Calculations on WCoP2 in P63/mmc with DFT-r2SCAN yield a theoretical density of 9.68 g cm⁻³, a decomposition energy ΔE<sub>d</sub> (compound minus competing phases) of -33 meV/atom, a cohesive energy of 5.37 eV/atom and a Fermi-level density of states of 0.47 per eV per atom.
Calculations on defect chalcopyrite HgAl<sub>2</sub>Te<sub>4</sub> with DFT-PBEsol yield a Debye temperature (elastic) of 182.2 K.
Calculations on ordered In0.2Ga0.2Al0.6P0.4As0.6 in Cm with DFT-PBE yield a calculated energy band gap of 1.33 eV.
With DFT-PBEsol, we obtain for cubic antiperovskite K<sub>3</sub>IO (remark: without LO-TO splitting) a maximum zone-center phonon frequency (no LO-TO splitting) of 214 cm^-1.
With r2SCAN+rVV10, we obtain for NaLiTiS<sub>3</sub> in Cm, no. 8 a theoretical density of 2.61 g cm⁻³, a decomposition energy ΔE<sub>d</sub> (compound minus competing phases) of 36 meV/atom and a cohesive energy of 4.32 eV/atom.
With DFT-r2SCAN, we obtain for 1H-CaAlSi a minimum ħω_p over polarizations of 3.56 eV, a solar absorptance α<sub>s</sub> (flat surface) of 55 %, a plasmonic quality factor −ε<sub>1</sub>/ε<sub>2</sub> at 350 nm of 0.00, a reflectance R at λ = 350 nm of 50 %, a light transmittance τ<sub>v</sub> of a layer of thickness 10 nm under daylight illumination of 43 % and a variation of reflectance R with polarisation at 350 nm of 23 points.
With DFT-PBEsol, we obtain for calcite (CaCO<sub>3</sub>) a minimum optical phonon frequency ω<sub>min</sub> at the Γ point (imaginary modes negative) of 96.24 cm^-1.
Calculations on Rb<sub>7</sub>CaLu<sub>6</sub>F<sub>27</sub> in Immm, no. 71 with DFT-r2SCAN (remark: without LO-TO splitting) yield a maximum zone-center phonon frequency (no LO-TO splitting) of 545 cm^-1.
With DD-RSH-CAM with spin-orbit coupling, we obtain for Cs2PoI6 in Fm-3m a calculated energy band gap of 2.21 eV.
With vdW-DF, we obtain for MoSeTe in P-6m2, no. 187 (remark: doubtful: the gap is so narrow that the bands may be inverted) a hole eff. mass (directional harmonic avg.) of 1.193 m_0.
With r2SCAN+rVV10, we obtain for MnNi<sub>6</sub>Ge in P4/mmm, no. 123 a formation enthalpy of -0.22 eV/atom.
Calculations on SrAl2Se4 in I422 with r2SCAN+rVV10 yield a theoretical density of 4.10 g cm⁻³, a decomposition energy ΔE<sub>d</sub> (compound minus competing phases) of 15 meV/atom and a cohesive energy of 4.34 eV/atom.
Calculations on LiNiRuGe in P42/mmc with DFT-r2SCAN yield a theoretical density of 8.35 g cm⁻³, a decomposition energy ΔE<sub>d</sub> (compound minus competing phases) of -2 meV/atom, a cohesive energy of 4.39 eV/atom and a Fermi-level density of states of 0.35 per eV per atom.
Calculations on ZnCo<sub>4</sub>O<sub>5</sub> in I-4m2, no. 119 (transition: Néel) with PBE+U linear response yield a Weiss temperature from linear-response exchange parameters of -397 K, a magnon bandwidth from linear-response theory of 42 meV and a spin-wave speed c from linear-response exchange parameters of 14.1 km/s.
Calculations on In in I4/mmm, no. 139 with PW91 yield a density of electronic states g(E) within roughly 0.2 eV on either side of the Fermi level of 0.464 states/eV per atom, a mean Fermi velocity ⟨v<sub>F</sub>⟩ of 14.31 10⁵ m/s, a Drude plasma energy ħω_p averaged over directions of 9.958 eV, an ω<sub>p</sub> (basal plane) of 10.02 eV, an intraband plasma frequency ω<sub>p</sub> (E ∥ c) of 9.827 eV and a ρ<sub>0λ</sub> averaged over transport directions of 7.660 10⁻¹⁶ Ω m². Measurements on it find a plasma energy of 10.9 eV (unrestricted Drude plus two-Lorentz fit).
With derived from diffusion Monte Carlo on cohesion (with LDA's fixed nodes, against r2SCAN), we obtain for NaScSe<sub>2</sub> in R-3m, no. 166 a DMC lowering of the cohesive energy of 0.07 eV/atom.